Computed values

C16H20CoN14S2 [P-1], (101) surface, ending in S over H, half a plane of H4N2, 2 C, C2HN and H, from the bulk band edges / r²SCAN+rVV10 / surface electron affinity 3.63 eV
Cs2In2As2S, (110) film, about 12 Å thick (on the ordered crystal's own axes), with Tl for the outermost Cs / SCAN+rVV10 / electron affinity 3.44 eV
quadruple perovskite CaCu3Mn4O12 [Im-3], (110) face, outermost layer 2 O, subsurface O, from the bulk band edges / HSE06 / surface electron affinity 5.94 eV
BaSbO2Cl [Cmcm], (010) face, outermost layer a half layer of Cl, subsurface Ba, from the bulk band edges / r²SCAN / surface electron affinity 2.59 eV
ordered GeTe0.8S0.2 [Imm2], (010) face, outermost layer Ge, subsurface Te, from the bulk band edges / r²SCAN+rVV10 / surface electron affinity 4.03 eV
ordered In0.25Ga0.75As0.25Sb0.75 [R3m], (11-20) face, 10.8 Å film / PBEsol / surface electron affinity 4.13 eV
GaSBr [Pmn21], ultrathin sheet, 3 layers / PBEsol+D3(BJ) / surface electron affinity 4.40 eV
CuGa3P2Se2 [P-4m2], (001) surface, ending in half a plane of Cu over Se, from the bulk band edges / r²SCAN / surface electron affinity 3.84 eV
ordered PbZr0.4Ti0.6O3 [Pmm2], (100) face, outermost layer Zr2Ti3O10, subsurface Pb5O5, from the bulk band edges / HSE06 / surface electron affinity 2.56 eV
ordered CuIn0.75Al0.25Se2 [P1], (001) face, outermost layer Se, subsurface In and Se, from the bulk band edges / HSE06 / surface electron affinity 4.70 eV
SrZn2As2 [P-3m1], (10-12) surface, ending in As over Zn, from the bulk band edges / HSE06 / surface electron affinity 3.31 eV
Gd3CI3 [P21/m], (001) surface, ending in 2 I over Gd, from the bulk band edges / HSE06 / surface electron affinity 3.03 eV
C6H8Cl2O4Pb2 [P21/c], (010) face, outermost layer Cl, subsurface Pb, from the bulk band edges / r²SCAN+rVV10 / surface electron affinity 3.24 eV
ordered In0.2Al0.8P0.2As0.8 [Cm], (010) face, 4.0 Å film / PBEsol / surface electron affinity 3.77 eV
shandite-type Co3InSnS2, (0001) face, outermost layer a half layer of In, subsurface S, from the bulk band edges / HSE06 / surface electron affinity 3.97 eV
bixbyite In2O3, (111) face, outermost layer 3 O, subsurface 3 O and 3 O, from the bulk band edges / r²SCAN / surface electron affinity 5.23 eV [measured: surface electron affinity = 4.18 eV ((111) face, 300 K, photoemission)]